Cd2SnGeAs4 (space group I-42m) | r2SCAN+rVV10 | B_0: 60 GPa
Y3Rh7Pt2 (space group R-3m) | DFT-r2SCAN | computed bandgap: 0.00 eV
CH3NH3AsO2·H2O (space group P21) | r2SCAN+rVV10 | principal component of the electric field gradient at the carbon site: 3.77 ×10²¹ V/m² | η of the EFG at C: 0.03 | principal component of the electric field gradient at the arsenic site: -31.1 ×10²¹ V/m² | η of the EFG at As: 0.42 | magnitude of the As quadrupole coupling constant: 234 MHz | highest nuclear quadrupole resonance frequency of arsenic: 120 MHz
C10H10Cl4N2Pt (space group C2/m) | HSE06+D3(BJ) | V/N: 11.5 A^3/atom [experimental value: volume = 11.74 Å³/atom (173 K, diffraction)]